Formula, Space group, Case, Functional, Result, expt.
cubic cuprous oxide, Pn-3m, at 12 GPa, rigid-ion Morse (force field), cell volume per atom 12.0 Å³ per atom, Cu2O (Pn-3m) at ambient pressure: volume = 12.97 Å³/atom (diffraction)
tetragonal YSc2N3, I4/mmm, -, PBEsol, ΔEf -1.96 eV atom⁻¹, -